Crystal  Symmetry  Case  Theory  Mean atomic volume [A^3/atom]  measured
AlGa$_{3}$PN$_{3}$  Pm  -0.8% uniaxial strain along [100]  GGA-PBEsol  13.0  -
InAl$_{5}$Mn$_{2}$Ba$_{2}$  I4/mmm  -  PET-OMat-S (machine-learned potential)  22.7  -
Rb$_{2}$Te$_{3}$  Pnma  -  r2SCAN+rVV10  40.0  volume 40.83 Å³/atom (diffraction)
Nb$_{2}$TaO$_{6}$  P4$_{2}$/mnm  -  PET-OMat-S (machine-learned potential)  12.3  -
AlBi₂S₄I  C2/m  -  r2SCAN+rVV10  25.6  -
Os$_{2}$Re$_{2}$BaB$_{4}$  P$\bar{4}$  -  r2SCAN meta-GGA  13.4  -
CoHf$_{2}$Sc  Cmcm  -  r2SCAN meta-GGA  19.6  -
C$_{13}$H$_{21}$BrMgO  P$\bar{1}$  -  r2SCAN+rVV10  9.3  -
Mg$_{4}$Hg$_{2}$S$_{2}$Te$_{3}$Se  Cm  -  GGA-PBEsol  28.9  -
InAl$_{2}$Cu$_{4}$BS$_{8}$  C2  -  PET-OMAD-S (machine-learned potential)  17.5  -
HgAu$_{2}$GeS$_{2}$Se$_{2}$  C2  -  PET-OMat-S+D3(BJ) (machine-learned potential)  24.0  -
Sc3HfTi2N6  C2/m  -  r2SCAN meta-GGA  10.7  -
K$_{2}$CsBr$_{3}$  P$\bar{3}$m1  -  r2SCAN+rVV10  38.6  -
Pt$_{2}$Hf$_{3}$SSe$_{9}$  P3m1  -  rVV10  24.3  -
Nb$_{2}$Te$_{9}$  P$\bar{1}$  -  r2SCAN+rVV10  32.9  -
Sn$_{2}$Al$_{6}$Fe  P$\bar{6}$2m  -  r2SCAN meta-GGA  18.3  -